Values from experiment

Mg2Al4Si5O18 (Cccm, 116 atoms per cell, diffraction) was studied experimentally, and its cell volume V equals 1550 Å³.

Y3Fe62B14 (Im-3m, Z = 2, diffraction) was studied experimentally, and its cell volume V equals 1888 Å³.

YNi3 (PuNi3 type, R-3m, hexagonal axes, Z = 9, powder) was studied experimentally, and its cell volume V equals 523 Å³.

Fe2Cu6SnS8 (P-4m2, 17 atoms per cell, diffraction) was studied experimentally, and its cell volume V equals 309.7 Å³.

TiO2 (I41/amd, Z = 4, 298 K, diffraction) was studied experimentally, and its cell volume V equals 136.3 Å³.

YBa2Cu3O6 (tetragonal, P4/mmm, Z = 1) was studied experimentally, and its cell volume V equals 176.1 Å³.

As measured, CaH12CO9 (C2/c, 92 atoms per cell, 253 K, diffraction) is found to have a cell volume V of 757.9 Å³.

CaNi2 (cubic Laves phase, Fd-3m, Z = 8, powder XRD) was studied experimentally, and its cell volume V equals 381.4 Å³.

As measured, Cs2I4O11 (P21/c, Z = 4, 293 K, diffraction) is found to have a cell volume V of 1312 Å³.

As measured, BiSeClO3 (Pna21, Z = 4, diffraction) is found to have a cell volume V of 438.5 Å³.

TiH2 (I4/mmm, 6 atoms per cell) was studied experimentally, and its cell volume V equals 43.93 Å³.

MoSi2 (C11b, I4/mmm, 6 atoms per cell) was studied experimentally, and its cell volume V equals 80.61 Å³.

CoFe2O4 (spinel, Fd-3m, 56 atoms per cell, ceramic, XRD) was studied experimentally, and its cell volume V equals 591.5 Å³.

As measured, UAl3 (AuCu3 type, Pm-3m, 4 atoms per cell, given as U-U distance) is found to have a cell volume V of 78.95 Å³.

As measured, C10H9BrCuNS (P-1, 46 atoms per cell, 293 K, diffraction) is found to have a cell volume V of 550.6 Å³.

SnTe3O8 (cubic, Ia-3, 96 atoms per cell) was studied experimentally, and its cell volume V equals 1376 Å³.

MnOOH (groutite (diaspore type), Pnma, 16 atoms per cell, 298 K, Pnma setting, diffraction) was studied experimentally, and its cell volume V equals 139.5 Å³.

TbTl (Pm-3m, 2 atoms per cell, diffraction) was studied experimentally, and its cell volume V equals 53.16 Å³.

As measured, K2Se3 (Cmc21, 20 atoms per cell, diffraction) is found to have a cell volume V of 617.8 Å³.

As measured, Pd3Zr (D0_24, P63/mmc, Z = 4) is found to have a cell volume V of 251.8 Å³.

Rb2LiErCl6 (elpasolite (cubic K2NaAlF6 type), Fm-3m, 40 atoms per cell, powder X-ray diffraction) was studied experimentally, and its cell volume V equals 1095 Å³.

AlP (zincblende, F-43m, Z = 4) was studied experimentally, and its cell volume V equals 163.1 Å³.

Ag3SbS3 (R3c, hexagonal axes, 42 atoms per cell, diffraction) was studied experimentally, and its cell volume V equals 919.4 Å³.

VCu3S4 (P-43m, 8 atoms per cell, diffraction) was studied experimentally, and its cell volume V equals 154.9 Å³.